[r2SCAN+rVV10] C17H17N3OS (P-1): hull distance = 219 meV per atom, E_coh = 4.94 eV per atom, D_calc = 1.42 g/cc
[DFT (r2SCAN)] Bi2O6Te (P21/c), temp. 600 K: κL = 1.6 W/(m·K), lattice thermal conductivity κl in the absence of isotopic disorder = 1.6 W/(m·K), lattice contribution to the thermal conductivity with 100 nm grains = 1.4 W/(m·K), phonon thermal diffusivity Dph = 0.66 mm²/s, CV/V = 2.37 MJ/(m³ K), heat-capacity-weighted anharmonic phonon linewidth as a percentage of frequency = 5.1
[r2SCAN+rVV10] Sb2Te5 (C2/m): elastic modulus c46 = -5.3 GPa
[DFT (r2SCAN)] CaCl4F4Sr3 (P4mm): principal EFG component Vzz at the Ca site = 0.94 ×10²¹ V/m², Ca-site field-gradient asymmetry parameter = 0.00, magnitude of the Ca quadrupole coupling constant = 0.929 MHz, Ca NQR frequency ν_NQR (highest line) = 0.199 MHz
[DFT (r2SCAN)] In2Y (Imma): principal EFG component Vzz at the Y site = -2.26 ×10²¹ V/m², Y-site field-gradient asymmetry parameter = 0.32, principal EFG component Vzz at the In site = 7.91 ×10²¹ V/m², In-site field-gradient asymmetry parameter = 0.10, magnitude of the In quadrupole coupling constant = 148 MHz, In NQR frequency ν_NQR (highest line) = 24.6 MHz
[hybrid DFT (HSE06)] AlIr2Zn (Fm-3m), (110) slab, 6.3 Å thick: electron work function = 4.9 eV
[DFT (r2SCAN)] Hf2InZn2 (P4/mbm): average partial charge on hafnium by Bader partitioning = 1.33 e, average partial charge on zinc by Bader partitioning = -1.04 e, average partial charge on indium by Bader partitioning = -0.58 e
[DFT (r2SCAN)] Cu3VTe3Se (R3m): principal EFG component Vzz at the Cu site = -1.41 ×10²¹ V/m², Cu-site field-gradient asymmetry parameter = 0.00, magnitude of the Cu quadrupole coupling constant = 7.50 MHz, Cu NQR frequency ν_NQR (highest line) = 3.75 MHz, principal EFG component Vzz at the V site = -0.68 ×10²¹ V/m², V-site field-gradient asymmetry parameter = 0.00
[r2SCAN+rVV10] La8As4P3S (R-3m): average volume per atom = 28 A^3/atom
[hybrid DFT (HSE06)] Sr3MgPtO6 (R-3c), interstitial O: transition level ε(+/0) measured from the VBM = 0.33 eV, donor ionization energy (+/0) = 4.16 eV, acceptor ionization energy (0/-) = 2.35 eV, transition level ε(0/-) measured down from the CBM = 2.14 eV, transition level ε(-/2-) measured from the VBM = 2.44 eV, transition level ε(-/2-) measured down from the CBM = 2.05 eV
[DFT (r2SCAN)] ZnMoO4 (P21/c): hull distance = 0.0 meV per atom, E_coh = 5.06 eV per atom, D_calc = 4.47 g/cc [experiment: ZnMoO4 (P-1): density 4.34 g/cm³]
[r2SCAN+rVV10 with HSE06 band edges] ordered CdTe0.875Se0.125 (F-43m), vacancy on the Se sublattice, at the chemical potential limit most favorable to the defect (remark: further charges may be stable): formation energy with the Fermi level at midgap = 1.44 eV
[DFT (r2SCAN)] Cr2O16P5 (P2/c): shear modulus G = 44 GPa, E-modulus = 101 GPa
[DFT (r2SCAN)] ReSiZr (P4122): D_calc = 10.45 g/cc, energy relative to the most stable decomposition products = 208 meV per atom, E_coh = 6.59 eV per atom, density of states at the Fermi level = 0.81 per eV per atom
[DFT (r2SCAN)] Cu9Pd2Rh (P4/mmm): Rh 4d partial density of states at the Fermi level per eV per Rh atom = 1.33, Pd 4d partial density of states at the Fermi level per eV per Pd atom = 0.21, Cu 3d partial density of states at the Fermi level per eV per Cu atom = 0.23
[hybrid DFT (HSE06)] dysprosium oxysulfide (P-3m1), negative charge carriers (e⁻): Seebeck coefficient at 300 K and a carrier concentration of 1e+18 cm⁻³ = -493 μV/K, Seebeck coefficient at 300 K and a carrier concentration of 1e+19 cm⁻³ = -297 μV/K, Seebeck coefficient at 300 K and a carrier concentration of 1e+20 cm⁻³ = -124 μV/K, Seebeck coefficient at 300 K and a carrier concentration of 1e+21 cm⁻³ = -39 μV/K
[DFT (r2SCAN)] Mg2PdPt (I4/mmm): ωp = 6.90 eV, Fermi velocity vF (rms) = 11.2 ×10⁵ m/s, figure of merit ρ0λ = 12.2 ×10⁻¹⁶ Ω m², lowest free-carrier plasma energy = 6.33 eV, ħω_p (max) = 7.91 eV, resistivity–mean free path product along the best axis = 9.22 ×10⁻¹⁶ Ω m²
[optB88-vdW] orthorhombic palladium monosilicide, -2% equibiaxial strain in (001): average volume per atom = 15 A^3/atom [experiment: unstrained PdSi (Pnma): volume 14.65 Å³/atom (diffraction)]
[r2SCAN+rVV10 with HSE06 band edges] RbO(011) deposited on hexagonal CdSe(10-10): valence-band offset (RbO minus CdSe) = 1.14 eV, conduction-band offset (RbO minus CdSe) = 3.18 eV
[DFT (r2SCAN)] CrPt9Zn2 (P4/mmm): E_form = -0.4 eV per atom
[r2SCAN+SOC] CoNiSr (Imma): Ni orbital moment for magnetization along the c axis = 0.021 μB, Co orbital moment for magnetization along the c axis = 0.082 μB
[LAK] barium disilicide (P42/nmc): D_calc = 2.84 g/cc, energy relative to the most stable decomposition products = 84 meV per atom [experiment: BaSi2 (orthorhombic BaSi2 type, Pnma): density 3.54 g/cm³]
[DFT (r2SCAN)] PbSn3 (P-4m2): bulk modulus B0 = 38 GPa
[DFT (r2SCAN)] GeS2SiY4 (I-4m2): E_form = -1.7 eV per atom
[r2SCAN+rVV10] C4H5ClN2O4 (P21/c): density-of-states mass of conduction electrons = 9.1 m0, effective density of states in the conduction band at 300 K = 6.9e+20 cm⁻³, energy separation between the two lowest conduction bands = 0.00 eV, mh* = 21 m0, hole density-of-states effective mass = 14 m0, Nv at 300 K = 1.3e+21 cm⁻³
[DFT (r2SCAN)] Au6Zn8Sn (R-3): calculated band gap = 0.0 eV
[a dielectric-dependent hybrid+SOC] junction between Ca0.5Sr0.5TiO3 and CaTiO3 on SrTiO3(001): valence-band offset (Ca0.5Sr0.5TiO3 minus CaTiO3) = 0.164 eV, calculated band gap Eg of Ca0.5Sr0.5TiO3 = 3.636 eV, calculated band gap Eg of CaTiO3 = 3.834 eV
[DFT (r2SCAN)] Al2Cu4MnTi (P4/mmm): C_abs/V of a small sphere in water (400–700 nm) = 15 μm²/μm³, C_abs/V of a small sphere in water (700–1350 nm) = 6.1 μm²/μm³
[MACE-MPA-0 (machine-learned potential)] La3S2Te2 (C2/m): bulk modulus B0 = 37 GPa
[DFT (r2SCAN)] Fe3Rh4Si (I4/mmm): shear modulus G = 88.1 GPa, E-modulus = 233 GPa, Poisson ratio = 0.32, D_calc = 9.58 g/cc, K = 219 GPa, A^U = 0.55
[HSE06+SOC] spinel cadmium indium sulfide, negative charge carriers (e⁻): Seebeck coefficient at 300 K and a carrier concentration of 1e+18 cm⁻³ = -250 μV/K, Seebeck coefficient at 300 K and a carrier concentration of 1e+19 cm⁻³ = -91 μV/K, Seebeck coefficient at 300 K and a carrier concentration of 1e+20 cm⁻³ = -24 μV/K
[DFT (r2SCAN)] YIn(BO3)2 (R-3), at 600 K: median phonon mean free path for heat conduction = 19 nm, thermal-conductivity-weighted median phonon group velocity = 3.4 km/s, thermal-conductivity-weighted median phonon lifetime = 4.4 ps